DFT results

1. tetragonal HgLiPS4 [No. 82]: r2SCAN meta-GGA volume 23.6 Å³/atom
2. rhombohedral ScY3O6 [No. 148], +2% [11-20] uniaxial strain: r2SCAN+D3(BJ) volume 14.1 Å³/atom
3. BaTiN2 [P4/nmm]: r2SCAN meta-GGA volume 16.0 Å³/atom
4. triclinic C5H16N2O10Te2V2 [No. 2]: r2SCAN+U+rVV10 volume 10.1 Å³/atom; vs observed: volume = 10.32 Å³/atom (100 K, diffraction)
5. monoclinic C2CuN2Se2 [No. 12]: rVV10 volume 18.2 Å³/atom
6. rhombohedral Al6C3N2 [No. 166]: r2SCAN meta-GGA volume 10.8 Å³/atom; vs observed: volume = 11.08 Å³/atom (diffraction)
7. CaF2-type platinum dialuminide, +2% [111] uniaxial strain: MACE-MPA-0 (machine-learned potential) volume 17.5 Å³/atom; vs observed: unstrained PtAl2 (Fm-3m): volume = 17.20 Å³/atom (diffraction)
8. InTi3N2 [P63/mmc]: r2SCAN meta-GGA volume 12.7 Å³/atom
9. orthorhombic BiSnCa4H [No. 63]: r2SCAN+rVV10 volume 27.2 Å³/atom
10. Sc2O2S [P-3m1], -1.5% biaxial strain in the (0001) plane: r2SCAN meta-GGA volume 13.4 Å³/atom; vs observed: unstrained Sc2O2S (P63/mmc): volume = 13.43 Å³/atom (diffraction)
11. monoclinic PdBaP2O7 [No. 15]: r2SCAN+rVV10 volume 14.1 Å³/atom
12. orthorhombic ZnCs2Ge3Se8 [No. 19]: r2SCAN-L volume 31.6 Å³/atom; vs observed: volume = 30.14 Å³/atom (293 K, diffraction)
13. tetragonal BiPb2Sr [No. 123], (110) biaxial strain, ε = +1.6%: HSE06 hybrid DFT volume 32.4 Å³/atom
14. PbTaSe2 [P-6m2]: r2SCAN meta-GGA volume 24.5 Å³/atom; vs observed: volume = 23.96 Å³/atom (diffraction)
15. hexagonal GaBaSi [No. 194]: r2SCAN meta-GGA volume 26.7 Å³/atom
16. monoclinic ordered Ba0.5Sr1.5Zn [No. 12]: r2SCAN meta-GGA volume 42.6 Å³/atom
17. CoAl2TeO8 [Cmmm]: r2SCAN+U volume 9.4 Å³/atom
18. Fe2P-type Pt2Ge: vdW-DF-cx volume 15.3 Å³/atom
19. chalcopyrite LiGaTe2 [I-42d]: AM05 volume 29.9 Å³/atom
20. monoclinic In2TeS4 [No. 12]: r2SCAN meta-GGA volume 26.3 Å³/atom
21. monoclinic BiAlMnSc2 [No. 10]: r2SCAN+rVV10 volume 21.9 Å³/atom
22. CaPtP [P63/mmc]: DFT (PBEsol) volume 19.6 Å³/atom
23. Mn3Po2Te [Pmmn]: r2SCAN+rVV10 volume 30.0 Å³/atom
24. triclinic TeSe2 [No. 1]: r2SCAN+rVV10 volume 30.5 Å³/atom